DFT results

* GeTe2 (I-42d): r2SCAN+rVV10 rigidity modulus 10 GPa, Young's modulus 24 GPa
* PbV2O6 (P-31m): HSE12s calculated bandgap energy 1.37 eV [measured: PbV2O6 (Pnma): band gap = 2.6 eV]
* Ag2GeSiTe4 (Fmm2), +1% uniaxial strain along [001]: DFT-HSE06 volume per atom 31.1 Å³ per atom
* rhombohedral RhMg2Sr (No. 160), neutral Rh on the Mg site (Rh_Mg) (site 2 of 2), 32 atoms per supercell, pure elements as reference: PET-OMAD-S (machine-learned potential) defect formation energy 0.31 eV
* monoclinic Mg2P2Se6 (No. 12), T = 600 K: r2SCAN+rVV10 cubic anharmonicity of the forces at classical thermal amplitudes as a percentage of the harmonic term 23, percent 4-phonon contribution to τ⁻¹ of heat-carrying phonons 15, 100 × κ_C/(κ_P + κ_C) 6
* tetragonal In2Pt9Pd (No. 123): DFT-r2SCAN interband contribution to ε_2 at 3 eV 13, interband contribution to ε_2 at 5 eV 5.2
* orthorhombic antimony arsenide (No. 62), temperature: 300, bands: hse06, carriers: electrons, doping: 19: phonons at Γ and the response to a field (r2SCAN) low-frequency dielectric constant used as input to AMSET 17.8, effective energy of the polar optical phonons 22 meV
* tetragonal CuHf4Sc (No. 123): DFT-PBEsol stiffness matrix element C33 112.3 GPa, stiffness matrix element C44 58.08 GPa, direction-averaged Drude plasma frequency 3.217 eV, unscreened plasma energy in the basal plane 3.504 eV, c-axis Drude plasma frequency 2.548 eV, orientationally averaged ρλ figure of merit 14.22 10⁻¹⁶ Ω m²
* C14H12N2O4 (P-1): r2SCAN+rVV10 n(C 2p) per atom summed over filled states 2.6, mean energy of the filled carbon 2p states measured from the valence band edge -4.72 eV, n(H 1s) per atom summed over filled states 0.6, mean energy of the filled hydrogen 1s states measured from the valence band edge -5.22 eV, n(O 2p) per atom summed over filled states 4.6, mean energy of the filled oxygen 2p states measured from the valence band edge -4.30 eV
* tetragonal Ac2H5 (No. 141): DFT-r2SCAN dip position in the reflection spectrum 430 nm, reflectance R(λ_dip) 13 %
* monoclinic ditellurium pentoxide (No. 4), substitutional N on the O site (N_O), Wyckoff site 2a, x = 0.03, y = 0.65, z = 0.1: r2SCAN with HSE06 band edges transition level ε(3+/2+) measured from the VBM 0.68 eV, transition level ε(3+/2+) measured down from the CBM 2.48 eV, acceptor ionization energy (0/-) 1.63 eV, transition level ε(0/-) measured down from the CBM 1.53 eV
* cubic PtFe4V (No. 216): DFT-r2SCAN D(E_F) with spin-orbit interaction 0.60 per eV per atom, cohesive energy with SOC 4.85 eV/atom
* tetragonal Pd2YSb2 (No. 129): DFT-r2SCAN average partial charge on yttrium by Bader partitioning 1.77 e, average partial charge on palladium by Bader partitioning -0.76 e, average partial charge on antimony by Bader partitioning -0.13 e
* AgSc2O2(PO4) (P-1): r2SCAN+rVV10 volume per atom 13.1 Å³ per atom
* hexagonal AlAuS2 (No. 194): DFT-r2SCAN rigidity modulus 33.7 GPa, Young's modulus 89.7 GPa, Poisson's ratio σ 0.33, D_calc 6.17 g cm⁻³, K 78.2 GPa, universal anisotropy index (5G_V/G_R + K_V/K_R − 6) 4.4
* monoclinic Ga2Ba3Sb4 (No. 12), CB electrons: r2SCAN + SOC (remark: The undoped crystal's own electrons and holes change the coefficient by 10 μV/K or more up to 10²⁰ per cm³ at 300 K, up to 10²⁰ at 600 K and up to 10²¹ at 900 K, and the second set's often at heavier doping and lower temperature too. Those values, of which some even have their sign reversed, hang on the overlap, and on giving electrons and holes the same relaxation time. r2SCAN can close a real gap. HSE06 gives these bands no gap) maximum power factor divided by relaxation time at room temperature 0.67 ×10¹⁰ W/(m K² s), maximum power factor divided by relaxation time at 600 K 2.0 ×10¹⁰ W/(m K² s), maximum power factor divided by relaxation time at 900 K 2.8 ×10¹⁰ W/(m K² s)
* BaCu3O4 (Cmmm), neutral Ba vacancy, Ba-rich: DFT-r2SCAN defect formation energy 6.70 eV
* monoclinic NbLaBa2O6 (No. 12), +2% uniaxial deformation along [100]: AM05 volume per atom 16.1 Å³ per atom [measured: unstrained NbLaBa2O6 (C2/m): volume = 16.10 Å³/atom (diffraction)]
* orthorhombic Nb2NaLiO6 (No. 25): DFT-PBEsol (remark: without LO-TO splitting) highest Γ-point phonon frequency 850 cm^-1
* orthorhombic WNaO3 (No. 62), (0 1 0)-oriented surface: DFT-r2SCAN surface formation energy 1.26 J m⁻²
* cubic Ga5Sc3O12 (No. 230): HSE06+D3, of the electrons alone, at long wavelengths n_max − n_min 0.000, n 1.974
* orthorhombic Bi3Ir2Mg8 (No. 65): DFT-r2SCAN E_f -0.22 eV/atom
* IrPtCu2 (R-3m): DFT-r2SCAN Ir–Cu nearest-neighbor distance 2.62 Å, Pt–Cu nearest-neighbor distance 2.65 Å
* Ni (001)/SnO2 (100) interface: r2SCAN+rVV10 (remark: this method failed a lab check: a work of adhesion's change between two substrates) ideal work of separation 2.13 J m⁻², work of adhesion (limited to the metal's work of cohesion) 2.13 J m⁻², equilibrium wetting angle θ_eq 106 degrees
* LiFeZr2O6 (R3): r2SCAN0 calculated bandgap energy 5.17 eV
* hexagonal cesium nickel chloride (No. 194): r2SCAN+U+rVV10 first-order pressure coefficient of the electronic gap -34.7 meV/GPa, calculated hydrostatic deformation potential of the gap (dE_g/dlnV) 0.78 eV, calculated slope of the minimum direct gap vs. ln(V/V_0) 0.68 eV, fractional change in magnetic moment per fractional change in volume 0.03, K 22.4 GPa [measured: bulk modulus = 22 GPa (295 K, from ultrasonic elastic constants)]
* tetragonal Al2RuTc4Mo3 (No. 123): DFT-PBEsol volume per atom 14.3 Å³ per atom
* rhombohedral Sn2K2O3, (01-15)-oriented surface, outermost layer a half-occupied layer of KO, subsurface Sn: DFT-r2SCAN surface formation energy 0.47 J m⁻²
* Li2MgHgI6 (R3): r2SCAN+rVV10 average Bader volume of Li 4.2 Å3, average Bader volume of Mg 6.7 Å3, average Bader volume of Hg 27.9 Å3, average Bader volume of I 47.7 Å3
* Rb2Li2SiO4 (P-1): DFT-r2SCAN formation energy relative to the convex hull 0.0 meV atom⁻¹, cohesive energy E_c 4.69 eV/atom, D_calc 3.60 g cm⁻³
* tetragonal Zn6CuTi (No. 123): DFT-r2SCAN volume-specific absorption cross-section σ_abs/V of a small sphere in H₂O (400–700 nm) 13 μm²/μm³, volume-specific absorption cross-section σ_abs/V of a small sphere in H₂O (700–1350 nm) 4.3 μm²/μm³
* chalcopyrite silver aluminum selenide: OFR2 calculated bandgap energy 1.37 eV [measured: band gap = 2.55 eV (chalcopyrite)]